DFT results

At the DFT-r2SCAN level, ThUOs6B2 in #225 shows a largest site-resolved magnetic moment of 1.20 μ_B, a magnetization of 0.04 T, an absolute value of the spin polarization at E_F of 39 % and a min(E_non-FM) − E_FM of 58 meV per magnetic atom.

According to PET-OMAD-S (machine-learned potential), InSbSe2 in #140 has a minimum optical phonon frequency ω_min at the Γ point (imaginary modes negative) of -37.48 1/cm.

At the DFT-PBEsol level, ErSc3O6 in #54 (remark: 4f moments left out) shows a net magnetization of 0.00 μ_B/atom.

At the DFT-PBEsol level, alpha-cesium chloride shows a V/N of 33.5 A^3/atom. When it is measured, the volume is 34.84 Å³/atom (diffraction).

According to DFT-r2SCAN, MgGa2SiN4 in #31 has a volumetric mass density of 4.69 g/cc, an energy above the convex hull of competing phases of 6 meV atom⁻¹ and an E_coh of 4.91 eV/atom.

At the DFT-r2SCAN level, K4Mn7As6 in #5 shows a volumetric mass density of 4.10 g/cc, an energy above the convex hull of competing phases of 65 meV atom⁻¹ and an E_coh of 3.11 eV/atom.

According to DFT-r2SCAN, CeIr4PtSi2 in Immm has a V/N of 16.0 A^3/atom.

According to DFT-PBEsol, ZrV in #221 has a V/N of 17.8 A^3/atom.

According to DFT (LDA), beryllium telluride in #216 has a speed of sound (longitudinal, polycrystalline) of 4.817 km s⁻¹, an aggregate shear-wave velocity V_S of 2.870 km s⁻¹ and a Θ_D (elastic) of 340.4 K.

At the vdW-DF-cx level, delafossite copper gallium oxide in #166 shows a formation energy per atom of -1.42 eV/atom.

At the r2SCAN+rVV10 level, Cs2NaBr3 in #47 shows a volumetric mass density of 3.88 g/cc, an energy above the convex hull of competing phases of 66 meV atom⁻¹ and an E_coh of 3.10 eV/atom.

At the DFT-HSE06 level, perovskite KMgF3 in Pm-3m shows a computed direct gap E_g^dir of 9.96 eV.

According to DFT-r2SCAN, ScWB4 in #71 has a volumetric mass density of 8.31 g/cc, an E_coh of 6.80 eV/atom and a DOS(E_F) of 0.27 per eV per atom.

According to DFT-r2SCAN, CaIr4Zn2Ge2 in #139 has a net magnetization of 0.00 μ_B/atom.

According to PET-OMAD-S (machine-learned potential), half-Heusler HfPdSn has a V/N of 20.7 A^3/atom. Experiment gives it a volume of 20.83 Å³/atom (diffraction).

According to DFT-r2SCAN, cubic cesium perchlorate in #216 has a V/N of 20.5 A^3/atom. When it is measured, the volume is 21.01 Å³/atom (diffraction).

According to DFT-r2SCAN, K3Si3B2O10Cl in P1 has a computed direct gap E_g^dir of 5.86 eV.

According to r2SCAN+U, CoMnF4 in P2/m has a computed direct gap E_g^dir of 3.16 eV.

At the PBE+D4 level, a sheet of rhombohedral Sb2Se3 in R-3m (1 layer) shows a cleaving energy of 0.40 J m-2.

At the DFT-PBEsol level, hexagonal tantalum diboride shows a c33 of 480.9 GPa, a c44 of 225.6 GPa, a VRH Poisson's ratio of 0.229, a speed of sound (longitudinal, polycrystalline) of 6.972 km s⁻¹, an aggregate shear-wave velocity V_S of 4.134 km s⁻¹ and a Θ_D (elastic) of 654.1 K. Experimentally, it has a Debye temperature of 452 K (calorimetric, low temperature, acoustic modes only convention, low-temperature heat capacity).

According to DFT-HSE06, CuTaS3 in #62 has a computed direct gap E_g^dir of 1.06 eV. As measured, CuTaS3 (Pnma) has a band gap of 1.24 eV (photoluminescence).

According to AM05, wurtzite AlN in P63mc (-2.25% biaxial strain in the (0001) plane, other dimensions held) has a computed smallest valence-to-conduction band gap at the same k-point of 4.784 eV. In experiments on unstrained AlN (wurtzite, P63mc), the band gap is 6.2 eV (300 K, direct).

According to DFT-PBEsol, Pd2Ni3Ir3Si8 in Cm has a volumetric mass density of 9.221 g/cc, an average nearest-neighbour interatomic distance of 2.342 Å, a unit-cell edge length a of 10.76 Å, a b-axis length of 6.650 Å, a cell parameter along the c axis of 8.033 Å and a conventional unit-cell parameter β of 131.8 °.

At the DFT-r2SCAN level, copper monotelluride in #216 shows a formation energy per atom of -0.06 eV/atom. Measurements on CuTe (Pmmn) find a formation enthalpy of -23.6 kJ/mol, or -0.1223 eV/atom (powder, 298 K, emf).

At the DFT-PBEsol level, PbNbS3 in #7 shows a relative contribution of sulfur p orbitals to the density of states at the Fermi energy of 47 %.

At the HSE06@PBE level, lithium cyanamide in #139 (shear strain of +5.4% between the [100] and [001] directions) shows a computed E_g of 4.87 eV.

According to r2SCAN+U, CoFeSiO4 in #9 has a volumetric mass density of 4.23 g/cc.

At the DFT-PBEsol level, purple plague (AuAl2) in Fm-3m (-1% biaxial strain in the (001) plane) shows a N(E) within ~0.2 eV of E_F of 0.303 states/eV per atom, an average v_F of 10.77 10⁵ m/s, a directionally averaged bare plasma frequency of 7.680 eV, a free-carrier plasma energy in the ab plane of 7.605 eV, a c-axis Drude plasma frequency of 7.827 eV and a ρ × λ (directional average) of 9.956 10⁻¹⁶ Ω m².

At the DFT-r2SCAN level, Ba3ZrSb2As3 in P63/mcm shows a largest site-resolved magnetic moment of 0.10 μ_B, a magnetization of 0.02 T, an absolute value of the spin polarization at E_F of 1 % and a min(E_non-FM) − E_FM of 3 meV per magnetic atom.

At the HSE06+D3 level, lead(II) oxide in #36 shows a computed direct gap E_g^dir of 2.25 eV, a volumetric mass density of 9.84 g/cc and an energy above the convex hull of competing phases of 56 meV atom⁻¹. When PbO (P4/nmm) is measured, the smallest direct gap is 2.84 eV (300 K, optical absorption). When PbO (phase not stated) is measured, the density is 9.53 g/cm³.

According to r2SCAN+U, Rb2LiCrF6 in Fm-3m has a volumetric mass density of 4.20 g/cc.

According to DFT-r2SCAN, lithium borohydride in #186 has a volumetric mass density of 0.74 g/cc, an energy above the convex hull of competing phases of 48 meV atom⁻¹ and an E_coh of 3.18 eV/atom. Experiment gives LiBH4 (orthorhombic, Pnma) a density of 0.66 g/cm³.